First-principles data

1. PbV<sub>2</sub>O<sub>6</sub> (Pnma): r²SCAN electron effective mass along the b axis 3.4 m₀, m<sub>e</sub>*[100] 7.5 m₀
2. AlInP<sub>2</sub>(100) [zincblende (110)]/BaMg<sub>2</sub>As<sub>2</sub>(0001) junction: r²SCAN+rVV10 ideal work of separation (W<sub>sep</sub>) 0.926 J m-2, shortest nearest-neighbour distance across the interface 2.46 angstrom, interface dipole 1.23 eV
3. Li<sub>2</sub>Ni<sub>3</sub>RhO<sub>8</sub> (C2/m): r²SCAN+U shifted to the HSE06 gap refractive index extrapolated to infinite wavelength 3.07, ε<sub>∞</sub> 9.40, optical constant n at 589 nm 2.80, optical birefringence (λ → ∞) 0.749, double refraction for 589 nm light 1.993, direct absorption edge (α = 1 μm⁻¹) 1.20 eV
4. TiCrFeAl (F-43m): r²SCAN with spin–orbit coupling titanium orbital moment m<sub>orb</sub> for S ∥ a -0.005 Bohr magnetons, chromium orbital moment m<sub>orb</sub> for S ∥ a -0.007 Bohr magnetons
5. FeWO<sub>4</sub> (Pbcn): r²SCAN+U maximum spin moment within an atomic sphere 3.47 Bohr magnetons, average spin splitting within 1 eV below the valence band maximum 0.004 eV, avg. spin splitting (CBM to CBM + 1 eV) 0.023 eV, relative energy of the lowest-lying non-altermagnetic spin structure (lowest altermagnet taken as zero) 0.1 meV per magnetic atom [experiment: FeWO4 (P2/c): ordered moment = 4.75 μB (for Fe, 30 K, neutron powder diffraction)]
6. Cd<sub>4</sub>ZnS<sub>4</sub>Te (I-4m2): GGA-PBEsol heat of formation -0.6 eV per atom
7. PtGaO<sub>2</sub> (R-3m), (10-11) slab, terminated by a half layer of Pt, with O beneath: r²SCAN surface energy σ 2.0 J m-2
8. ZrVCo (Imma): r²SCAN V quadrupolar coupling magnitude 1.34 MHz, maximum vanadium nuclear quadrupole resonance (NQR) frequency 0.273 MHz, electric field gradient V<sub>zz</sub> at Co -1.53 ×10²¹ V/m², electric field gradient asymmetry η at the cobalt nucleus 0.17, Co quadrupolar coupling magnitude 15.5 MHz, maximum cobalt nuclear quadrupole resonance (NQR) frequency 3.31 MHz
9. Ba<sub>4</sub>Zn<sub>3</sub>Ge (Pmm2): r²SCAN Ba 5p orbital occupancy per atom 6.0, E<sub>F</sub>-referenced center of mass of the occupied Ba 5p partial DOS -14.28 eV, Zn 3d orbital occupancy per atom 10, E<sub>F</sub>-referenced center of mass of the occupied Zn 3d partial DOS -7.25 eV, Ge 4s orbital occupancy per atom 1.8, E<sub>F</sub>-referenced center of mass of the occupied Ge 4s partial DOS -7.68 eV
10. Ti3PO (Cmcm): r²SCAN hyperbolic spectral bandwidth Δ(ħω) 0.00 eV, average imaginary part of the interband relative permittivity (800–2500 nm) 39
11. Ba4Bi2O (I4mm): r²SCAN+rVV10 theoretical energy gap of the non-polar reference 0.84 eV
12. CdS (P4<sub>2</sub>/mnm), (101) slab, 10.7 Å film: MS2 (remark: doubtful: it includes the strain energy of another functional's geometry) surface energy σ 0.4 J m-2
13. Y<sub>2</sub>Se<sub>2</sub>S (Cmcm): r²SCAN mean force-constant self-term for Y 115 N/m, mean force-constant self-term for Se 94 N/m, mean force-constant self-term for S 122 N/m
14. Mg<sub>8</sub>CuIn<sub>2</sub> (Immm): r²SCAN mean Bader charge on magnesium atoms 1.34 e, mean Bader charge on copper atoms -4.17 e, mean Bader charge on indium atoms -3.27 e
15. HfVGe (P4/nmm), (100) slab, HfVGe-terminated, with HfVGe beneath: r²SCAN outward shift δz of outer Hf atoms with respect to mid-slab -0.12 angstrom, outward shift δz of outer V atoms with respect to mid-slab 0.00 angstrom, outward shift δz of outer Ge atoms with respect to mid-slab 0.14 angstrom
16. AgAsF<sub>6</sub> (R-3): r²SCAN linear pressure coefficient of E<sub>g</sub> -17.9 meV/GPa, theoretical band gap volume deformation potential 0.30 eV, theoretical V(∂E<sub>g</sub>^dir/∂V) 0.30 eV, bulk modulus under hydrostatic loading 16.7 GPa
17. Rb<sub>3</sub>Np<sub>3</sub>TiS<sub>8</sub> (R-3m): r²SCAN+rVV10 heat of formation -1.8 eV per atom
18. InP<sub>3</sub> (R-3m): r²SCAN shear modulus G 27.5 GPa, tensile modulus 71.5 GPa, Poisson's ratio (μ) 0.30, ρ 4.23 g/cm3, bulk modulus under hydrostatic loading 55.0 GPa, universal anisotropy factor A<sub>U</sub> 1.6
19. Zn<sub>2</sub>SCl<sub>2</sub> (P-3m1): HSE06+D3 theoretical energy gap 2.6 eV
20. CuSi<sub>2</sub>O<sub>5</sub> (C2/m): r²SCAN+U+rVV10 (remark: the magnetic order is undecided) magnetic moment per atom 0.1 μB/atom
21. CuNiV<sub>4</sub>O<sub>12</sub> (C2): r²SCAN+U magnetic ordering (Curie) temperature 4.7 K, molecular-field ordering temperature 7.1 K, Curie–Weiss temperature 7.1 K, magnon bandwidth W 4.5 meV, D<sub>sw</sub> 8.2 meV Å², exchange stiffness 0.04 pJ/m
22. cubic Y<sub>2</sub>O<sub>3</sub>, O-site N paired with O-site F: PBE0 association energy (> 0 is attractive) for (F<sub>O</sub>–N<sub>O</sub>)<sup>3+</sup> formed from F<sub>O</sub><sup>+</sup> + N<sub>O</sub><sup>2+</sup> -0.48 eV, association energy (> 0 is attractive) for (F<sub>O</sub>–N<sub>O</sub>)<sup>+</sup> formed from F<sub>O</sub><sup>+</sup> + N<sub>O</sub><sup>0</sup> 0.08 eV, association energy (> 0 is attractive) for (F<sub>O</sub>–N<sub>O</sub>)<sup>0</sup> formed from F<sub>O</sub><sup>+</sup> + N<sub>O</sub><sup>-</sup> 0.40 eV, association energy (> 0 is attractive) for (F<sub>O</sub>–N<sub>O</sub>)<sup>2-</sup> formed from F<sub>O</sub><sup>-</sup> + N<sub>O</sub><sup>-</sup> -0.15 eV
23. In<sub>5</sub>Te (Cmmm): r²SCAN electric field gradient V<sub>zz</sub> at Te 13.6 ×10²¹ V/m², electric field gradient asymmetry η at the tellurium nucleus 0.15
24. Co<sub>9</sub>Si (R-3m), (0001) slab: r²SCAN work function 4.7 eV